Simulation summary

According to r2SCAN with HSE06 band edges, N-site O in Sr5Ti2N6 [C2/c] (8f site at (0.06, 0.48, 0.38)) (remark: further charges may be stable) has a trap level E_t − E_v (+1/0) of 2.21 eV.
According to DFT-r2SCAN, Ta3B4 [Immm] has a B–B nearest-neighbor distance of 1.79 Å and a closest Ta–B contact distance of 2.36 Å.
According to DFT (LDA), cubic zirconium nitride (under biaxial strain of +3% in the (111) plane) has a density of electronic states g(E) within roughly 0.2 eV on either side of the Fermi level of 0.318 states/eV per atom, an average electron speed at the Fermi level of 10.16 10⁵ m/s, a free-carrier plasma energy averaged over all directions of 8.628 eV, an in-plane Drude plasma frequency of 8.555 eV, a free-carrier plasma energy in the c direction of 8.774 eV and an orientation-averaged ρλ product of 6.908 10⁻¹⁶ Ω m². As measured, ZrN (Fm-3m) has a plasma energy of 8.08 eV (film, Drude-Lorentz fit to a published dielectric function) and a plasma energy of 7.35 eV (film, 295 K, Drude-Lorentz fit to published optical spectra).
According to DFT-r2SCAN, YZrCo4 [F-43m] has a net spin moment of 0.6 μB/atom.